With r²SCAN, we obtain for Cu₂AgAu (space group P2/m) (in the unit cell of Pd₂AgAu) (remark: without LO-TO splitting) an ω_max(Γ) of 174 cm^-1.
With PET-OMat-S (machine-learned potential), we obtain for MgZrFe₄ (space group F4̄3m) (remark: without LO-TO splitting) an ω_max(Γ) of 321 cm^-1.
Calculations on CuC₄ONH₇Cl (space group C2/m) with r2SCAN+rVV10 (remark: without LO-TO splitting) yield an ω_max(Γ) of 3145 cm^-1.
Calculations on GeSi₂ (space group P3̄m1) ((0001) biaxial strain, ε = +3%) with r²SCAN (remark: without LO-TO splitting) yield an ω_max(Γ) of 474 cm^-1.
With PBEsol, we obtain for Ir10CoNi (space group I4/mmm) (remark: without LO-TO splitting) an ω_max(Γ) of 256 cm^-1.
Calculations on MnCr₂SnSe₆ (space group R3) with MACE-MPA-0 (machine-learned potential) (remark: without LO-TO splitting) yield an ω_max(Γ) of 195 cm^-1.
Calculations on BaZnGaF₇ (space group P2₁/c) with r²SCAN (remark: without LO-TO splitting) yield an ω_max(Γ) of 557 cm^-1.
With r²SCAN, we obtain for La₆FeSn₂S₁₄ (space group P3) (remark: without LO-TO splitting) an ω_max(Γ) of 393 cm^-1.
With PBEsol, we obtain for Sr₃SnO₄ (space group Amm2) (remark: without LO-TO splitting) an ω_max(Γ) of 434 cm^-1.
Calculations on NaCoF₆ (space group R3̄) with r²SCAN (remark: without LO-TO splitting) yield an ω_max(Γ) of 881 cm^-1.
Calculations on CuAu-ordered GaP₀.₅As₀.₅ (space group P4̄m2) with PBEsol (remark: without LO-TO splitting) yield an ω_max(Γ) of 344 cm^-1.
Calculations on Sc₂ZnSnN₄ (space group Pm) with PBEsol (remark: without LO-TO splitting) yield an ω_max(Γ) of 658 cm^-1.
Calculations on ordered Hg₀.₅Cd₀.₅S (space group R3m) with r2SCAN+rVV10 (remark: without LO-TO splitting) yield an ω_max(Γ) of 296 cm^-1.
With r2SCAN+D3(BJ), we obtain for ZrS₂ (space group R3̄m) (under an applied pressure of 2 GPa) (remark: without LO-TO splitting) an ω_max(Γ) of 337 cm^-1. Experimentally, ZrS2 (1T trigonal, P-3m1) at ambient pressure has a highest zone-centre phonon of 334 cm⁻¹ (300 K, micro-Raman spectroscopy).
Calculations on CoMn₃Ni₄ (space group P4/mmm) with MEAM (force field) (remark: not the ground state; without LO-TO splitting) yield an ω_max(Γ) of 289 cm^-1.
Calculations on Cd2Mg5S4Se3 (space group R3m) with PET-MAD-S 1.6+D3(BJ) (machine-learned potential) (remark: without LO-TO splitting) yield an ω_max(Γ) of 395 cm^-1.